r2SCAN+U predicts that BiFeO4 in I41md, #109 has a net moment per magnetic atom with spins free to turn of 0.00 μB. hybrid DFT (HSE06) predicts that Pt2CuAl in I4/mmm, #139 has a volume of 13.8 Å³/atom. r2SCAN+U gives GdCrO4 (gadolinium chromate(V)) in I4122, #98 a magnetic moment of 1.33 μB/atom. Measurements on GdCrO4 (I41/amd) find a saturation moment per atom of 1.312 μB (powder, 4 K, SQUID magnetometry at 9 T). r2SCAN+rVV10 with HSE06 band edges predicts that the N_Se defect in SrLaAgSe2S in Cmcm, #63 (in the growth environment that most promotes this defect) (remark: further charges may be stable) has a formation energy with Fermi level at valence band top (charge 0) of 4.26 eV and a formation energy with Fermi level at valence band top (charge -1) of 4.85 eV. r2SCAN+rVV10 predicts that RaCaCl4 in P2/c, #13 has a field gradient Vzz (Ra) of -5.94 ×10²¹ V/m², a field gradient's asymmetry (Ra) of 0.47, a field gradient Vzz (Ca) of 1.22 ×10²¹ V/m², a field gradient's asymmetry (Ca) of 0.95, a quadrupole coupling size (Ca) of 1.21 MHz and a highest NQR line (Ca) of 0.233 MHz. DFT-PBE predicts that Ca5(BO3)3F in Cm, #8 has a formation energy of -3.00 eV/atom. HSE06 + spin-orbit coupling predicts that mobile holes (h⁺) in K2PdCl4 (potassium tetrachloropalladate(II)) in P4/mmm, #123 has a Seebeck coefficient at 600 K (doping 1e+18 per cm³) of 811 μV/K, a Seebeck coefficient at 600 K (doping 1e+19 per cm³) of 613 μV/K, a Seebeck coefficient at 600 K (doping 1e+20 per cm³) of 414 μV/K and a Seebeck coefficient at 600 K (doping 1e+21 per cm³) of 213 μV/K. r2SCAN+rVV10 gives Hf (10-11) deposited on BiNbO4 (010) a shortest distance across of 1.99 Å and an interface dipole of 1.72 eV. r2SCAN+rVV10 with HSE06 band edges predicts that the RuSe2 (100)/InP (110) interface, fit 2 has a valence offset (film less substrate) of -0.336 eV and a conduction offset (film less substrate) of -0.492 eV. r2SCAN+rVV10 gives the Hg3SeS2(101) surface in Cc, #9 a surface energy of 0.35 J/m2. DFT (r2SCAN) predicts that Ca5Au2Zn in I4/mcm, #140 has a permittivity at 633 nm (ε1) of -12 and a permittivity at 633 nm (ε2) of 10. DFT (r2SCAN) predicts that Ba8Sr6Ir in R-3, #148 has a computed band gap with spin-orbit coupling of 0.00 eV. PET-OMat-S (machine-learned potential) predicts that the SrInP(100) surface in P4/nmm, #129 (8.6 Å thin film) has a surface energy of 0.63 J/m2. DFT (r2SCAN) predicts that ordered Ta0.25Nb0.75S2 in Immm, #71 has a mean distance from Ta to its 6 nearest neighbours of 2.445 Å. DFT (r2SCAN) predicts that Sr2CuAg2 in C2/m, #12 has a plasma frequency of 3.51 eV, a rms Fermi velocity of 5.10 ×10⁵ m/s, a resistivity times mean free path of 23.0 ×10⁻¹⁶ Ω m², a lowest plasma frequency of 3.22 eV, a highest plasma frequency of 3.93 eV and a resistivity times mean free path along best axis of 20.1 ×10⁻¹⁶ Ω m². r2SCAN+U predicts that Li4CoF6 in Cmcm, #63 has a volume of 8.8 Å³/atom. r2SCAN shifted to the HSE06 gap gives Sc2O3 (scandium oxide) in R-3, #148 an onset of direct absorption at 1 per μm of 5.98 eV, a computed onset above band gap of 0.06 eV, an onset of direct absorption at 10 per μm of 6.25 eV, a direct absorption at 589 nm of 0.00 per μm and an efficiency of an ideal solar cell 0.5 μm thick by direct absorption of 0.0 %. a photodiode's simulation (drift-diffusion, with HSE06's gap and AMSET on r2SCAN's bands) predicts that carlfriesite (CaTe3O8) has a photodiode bandwidth of 8.56 GHz, a bandwidth-efficiency product of 8.56 GHz, a saturation current density of 1477.7 A/cm² and a quantum efficiency at 193 nm of 100 %. DFT (r2SCAN) gives Sc3Mg7 in C2/m, #12 a colour CIELAB (L*) of 82, a colour CIELAB (a*) of 1, a colour CIELAB (b*) of 1 and a colour CIELAB (C*) of 2. DFT (r2SCAN) gives Zr3CBiN in P-3m1, #164 a states at Fermi level with spin-orbit coupling of 0.44 per eV per atom. DFT (r2SCAN) gives Ce2EuSi2S8 in Cc, #9 an electron density of states mass of 24 m_e, an effective density of conduction states at 300 K of 2.9e+21 per cm³, a distance to the next conduction band of its spin of 0.00 eV, a distance to the conduction bottom of the other spin of 0.81 eV, a hole density of states mass of 25 m_e and an effective density of valence states at 300 K of 3.1e+21 per cm³. DFT (r2SCAN) predicts that Y6AsO12 in R-3, #148 has a rms displacement at 298 K (Y, c) of 0.071 Å, a rms displacement at 298 K (Y, perpendicular to c) of 0.077 Å, a rms displacement at 298 K (As, c) of 0.059 Å, a rms displacement at 298 K (As, perpendicular to c) of 0.062 Å, a rms displacement at 298 K (O, c) of 0.080 Å and a rms displacement at 298 K (O, perpendicular to c) of 0.083 Å. r2SCAN+rVV10 predicts that LaBiSe in P4/nmm has an electrons per atom (filled shells, La 5d) of 1.9, an electrons per atom (filled shells, La 4f) of 0.2, a band centre from the Fermi level (filled shells, La 4f) of -1.81 eV, an electrons per atom (filled shells, Bi 6s) of 1.7, a band centre from the Fermi level (filled shells, Bi 6s) of -10.73 eV and an electrons per atom (filled shells, Bi 6p) of 3.3. r2SCAN+U gives Ba3FeRu2O9 in P63/mmc a rms displacement at 298 K (O, c) of 0.083 Å and a rms displacement at 298 K (O, perpendicular to c) of 0.083 Å.